Simulation summary

Q: What does r²SCAN give for Ti4ZnSiC2 in P-6m2?
A: The mass per unit volume is 4.832 g/cc, the mean nearest-neighbor separation is 2.270 Å, the lattice parameter a is 3.048 Å, the unit-cell edge length c is 13.20 Å and the average distance from the Zn site to its 12 nearest neighbors is 2.949 Å.

Q: What does r²SCAN give for Cr3MnIr12 in P4/mmm?
A: The second-order elastic constant C11 is 518 GPa, the second-order elastic constant C12 is 208 GPa, the second-order elastic constant C13 is 206 GPa, the second-order elastic constant C33 is 517 GPa, the second-order elastic constant C44 is 254 GPa and the second-order elastic constant C66 is 259 GPa.

Task: estimate the r²SCAN result for HoPt2Si in Pnma.
Answer: Drude plasma energy ħΩ_p 2.93 eV, r.m.s. Fermi speed 3.94 ×10⁵ m/s, resistivity–mean free path product (ρλ) 24.1 ×10⁻¹⁶ Ω m², minimum plasma frequency 2.37 eV, largest intraband plasma frequency 3.23 eV and ρλ along the most favorable axis 20.6 ×10⁻¹⁶ Ω m²

Task: estimate the GGA-PBEsol result for Hf3Si2O10 in R-3m.
Answer: average electron effective mass 1.05 m0

Q: What does r²SCAN give for Hf6CoIn2 in P-62m (remark: metallic, and in good metals electrons carry most of the heat)?
A: The bulk-to-shear modulus ratio is 1.89, the speed of longitudinal sound waves is 4.09 km s⁻¹, the vt is 2.28 km s⁻¹, the vm is 2.54 km s⁻¹, the Debye temperature TD is 275 K and the lower limit of lattice thermal conductivity is 0.64 W/m-K.

Task: estimate the HSE06 result for Ba2WO5 in Pnma.
Answer: lattice parameter a 7.445 Å, b 5.732 Å and unit-cell edge length c 11.51 Å
As measured, Ba2WO5 (Pnma) has a = 7.383, b = 5.714, c = 11.47 Å (single crystal, single-crystal X-ray diffraction, on the paper's own axes).

Task: estimate the r²SCAN result for Sc2InAl2 in Cmmm.
Answer: interband ε2 averaged over 800–2500 nm 26

Task: estimate the r²SCAN+rVV10 result for the orthorhombic SiSe2(110) surface (Se-terminated, with Se and 2 Si beneath).
Answer: half the trace of the surface stress tensor (tensile positive) -0.1 N/m

Task: estimate the HSE06 result for VMo2Si3C6 in P3m1 (remark: doubtful: the average over energy may be far from the value at the Fermi level itself, and can even change the other way).
Answer: density of states N(E) averaged over approximately EF ± 0.4 eV 0.281 states/eV per atom

Q: What does r²SCAN with HSE06 band edges give for a titanium vacancy in ordered inverse spinel Zn2TiO4 (growth conditions giving the lowest defect formation energy) (remark: further charges may be stable)?
A: The formation energy at the VBM for charge state +4 is 4.55 eV, the formation energy at the VBM for charge state +3 is 3.84 eV, the formation energy at the VBM for charge state +1 is 4.90 eV, the formation energy at the VBM for charge state 0 is 6.07 eV, the formation energy at the VBM for charge state -1 is 7.33 eV and the formation energy at the VBM for charge state -2 is 9.01 eV.

Task: estimate the r²SCAN result for the (01-12) surface of Ca2Ag17 in R-3m.
Answer: surface formation energy 0.9 J m⁻²

Q: What does r²SCAN+rVV10 with HSE06 band edges give for Se(10-10) [P3121] on a MgO(100) [Fm-3m] substrate?
A: The valence band offset ΔEv (positive if lower in MgO) is 1.17 eV and the conduction band offset ΔEc (positive if lower in MgO) is -3.95 eV.

Task: estimate the r²SCAN result for SnV4O12 in C2/c.
Answer: mass per unit volume 4.16 g/cc, decomposition energy ΔEd (compound minus competing phases) 40 meV atom⁻¹ and cohesive energy of the solid 5.63 eV per atom

Task: estimate the r²SCAN+rVV10 result for PdH6C4O4 in P21/m.
Answer: first-neighbor distance r(H–C) 1.09 Å, first-neighbor distance r(C–O) 1.27 Å and first-neighbor distance r(Pd–O) 2.01 Å

Task: estimate the r²SCAN result for CaIn2SiO6 in Cc (at 6 GPa).
Answer: average electron effective mass 0.37 m0

Task: estimate the r²SCAN result for PrNi2 in Fd-3m.
Answer: frequency of the strongest Raman-active phonon 142 cm^-1

Task: estimate the r²SCAN+U result for Tl2InVF6 in P-1.
Answer: average electron effective mass 13.00 m0

Task: estimate the r²SCAN with HSE06 band edges result for Zn vacancy in Zn7P10 in Fdd2 (site 16b at 0.11 0.29 0.67) (remark: further charges may be stable).
Answer: ZPL position for electron capture by a center of charge -1 1.21 eV, relaxation energy for electron capture in charge state -1 0.38 eV, mean phonon energy of the q → q − 1 electron-capture transition with q = -1 18 meV, Huang–Rhys factor (lower bound) for electron capture in the -1 charge state 20.9, classical barrier height Eb for radiationless electron capture at defect charge -1 0.45 eV and emission peak energy for radiative electron capture in charge state -1 0.83 eV

Task: estimate the HSE06+SOC result for electrons as charge carriers in Zn2GeS4 in I-42m.
Answer: Seebeck coefficient α for a doping density of 1e+18/cm³ at 900 K -645 μV/K, Seebeck coefficient α for a doping density of 1e+19/cm³ at 900 K -450 μV/K, Seebeck coefficient α for a doping density of 1e+20/cm³ at 900 K -274 μV/K and Seebeck coefficient α for a doping density of 1e+21/cm³ at 900 K -136 μV/K

Q: What does r²SCAN+SOC give for olivine NaYGeO4?
A: The Eg (r2SCAN+SOC) is 4.42 eV.

Task: estimate the r²SCAN result for Y2Ir4ZnSi3 in P-4m2.
Answer: Drude plasma energy ħΩ_p 3.91 eV, r.m.s. Fermi speed 3.90 ×10⁵ m/s, resistivity–mean free path product (ρλ) 14.0 ×10⁻¹⁶ Ω m², minimum plasma frequency 3.18 eV, largest intraband plasma frequency 4.23 eV and ρλ along the most favorable axis 12.7 ×10⁻¹⁶ Ω m²

Q: What does HSE06 give for the nitrogen self-interstitial in Ca4GeN4 in P21/c (remark: further charges may be stable)?
A: The (0/-) acceptor level above the valence band is 1.73 eV and the (0/-) acceptor level below the conduction band is 0.72 eV.

Task: estimate the r²SCAN shifted to the HSE06 gap result for K2AgH3 in Cmce.
Answer: index of refraction along a at a wavelength of 589 nm 1.97, refractive index n along [010] at λ = 589 nm 1.92 and refractive index along the c axis at 589 nm 1.95

Q: What does r²SCAN give for KAc(SO4)2 in P-1?
A: The average Bader charge of K is 0.90 e, the average Bader charge of Ac is 2.48 e, the average Bader charge of S is 4.08 e and the average Bader charge of O is -1.44 e.